DFT results

- wolframite-type NiWO₄: PBEsol with ACBN0's U's calculated band gap by ACBN0 2.65 eV [expt.: optical gap = 3.0 eV (from a Tauc plot that assumes an indirect gap, at room temperature, by optical absorption, on a platelet of compacted powder)]